DFT results

Calculations on Mg2GeO4 (magnesium orthogermanate) (space group #227) with DFT-r2SCAN yield a dω/dP of the highest-frequency phonon of 5.3 cm-1/GPa, a −d ln ω_max/d ln V of 1.23, a lowest mode Grüneisen constant from 50 cm-1 upwards of 0.02 and an incompressibility of 177 GPa. When it is measured, the bulk modulus is 179 GPa (spinel, single crystal, 298 K, adiabatic).
Calculations on BBaCuLaO5 (space group #100) with DFT-r2SCAN yield a dω/dP of the highest-frequency phonon of 4.5 cm-1/GPa, a −d ln ω_max/d ln V of 0.42, a lowest mode Grüneisen constant from 50 cm-1 upwards of -0.06 and an incompressibility of 114 GPa.
Calculations on CrOF3 (chromium oxide trifluoride) (space group #76) with r2SCAN+U yield a dω/dP of the highest-frequency phonon of -1.8 cm-1/GPa, a −d ln ω_max/d ln V of -0.06, a lowest mode Grüneisen constant from 50 cm-1 upwards of -0.17 and an incompressibility of 37 GPa.
Calculations on 3R-gallium selenide with r2SCAN+rVV10 yield a dω/dP of the highest-frequency phonon of 4.4 cm-1/GPa, a −d ln ω_max/d ln V of 0.37, a lowest mode Grüneisen constant from 50 cm-1 upwards of 0.21 and an incompressibility of 26 GPa. As measured, GaSe (P-6m2) has a bulk modulus of 34 GPa (give or take 2, by compression).
Calculations on Ca4O19Ru6 (space group #197) with DFT-r2SCAN yield a dω/dP of the highest-frequency phonon of 5.0 cm-1/GPa, a −d ln ω_max/d ln V of 0.73, a lowest mode Grüneisen constant from 50 cm-1 upwards of -4.4 and an incompressibility of 105 GPa.
Calculations on FK5La4O16Si4 (space group #82) with DFT-r2SCAN yield a dω/dP of the highest-frequency phonon of 7.0 cm-1/GPa, a −d ln ω_max/d ln V of 0.68, a lowest mode Grüneisen constant from 50 cm-1 upwards of -3.5 and an incompressibility of 92 GPa.
With DFT-r2SCAN, we obtain for Al3Hf5N (space group #193) a dω/dP of the highest-frequency phonon of 5.8 cm-1/GPa, a −d ln ω_max/d ln V of 1.38, a lowest mode Grüneisen constant from 50 cm-1 upwards of 0.36 and an incompressibility of 136 GPa.
With DFT-r2SCAN, we obtain for NTa2Zr (space group #129) a dω/dP of the highest-frequency phonon of 3.8 cm-1/GPa, a −d ln ω_max/d ln V of 1.51, a lowest mode Grüneisen constant from 50 cm-1 upwards of 0.7 and an incompressibility of 216 GPa.
With DFT-r2SCAN, we obtain for GaNV3 (space group #63) a dω/dP of the highest-frequency phonon of 5.1 cm-1/GPa, a −d ln ω_max/d ln V of 1.22 and an incompressibility of 153 GPa.
Calculations on AsCuGeZr (space group #129) with DFT-r2SCAN yield a dω/dP of the highest-frequency phonon of 3.1 cm-1/GPa, a −d ln ω_max/d ln V of 1.64, a lowest mode Grüneisen constant from 50 cm-1 upwards of 1.25 and an incompressibility of 125 GPa.
Calculations on Sb8Te9 (space group R-3m) with r2SCAN+rVV10 yield a dω/dP of the highest-frequency phonon of -0.4 cm-1/GPa, a −d ln ω_max/d ln V of -0.07, a lowest mode Grüneisen constant from 50 cm-1 upwards of -0.07 and an incompressibility of 30 GPa.
Calculations on Sr10Al4Si6O (space group Immm) with DFT-r2SCAN yield a dω/dP of the highest-frequency phonon of 8.3 cm-1/GPa, a −d ln ω_max/d ln V of 0.93, a lowest mode Grüneisen constant from 50 cm-1 upwards of 0.26 and an incompressibility of 44 GPa.
Calculations on NbO-type tungsten mononitride with DFT-r2SCAN yield a dω/dP of the highest-frequency phonon of 4.2 cm-1/GPa, a −d ln ω_max/d ln V of 2.65, a lowest mode Grüneisen constant from 50 cm-1 upwards of 0.47 and an incompressibility of 372 GPa. In experiments on WN (P-6m2), the bulk modulus is 383 GPa.
Calculations on MoO5P (space group #85) with r2SCAN+U+rVV10 yield a dω/dP of the highest-frequency phonon of -0.1 cm-1/GPa, a −d ln ω_max/d ln V of 0.00, a lowest mode Grüneisen constant from 50 cm-1 upwards of -0.59 and an incompressibility of 59 GPa.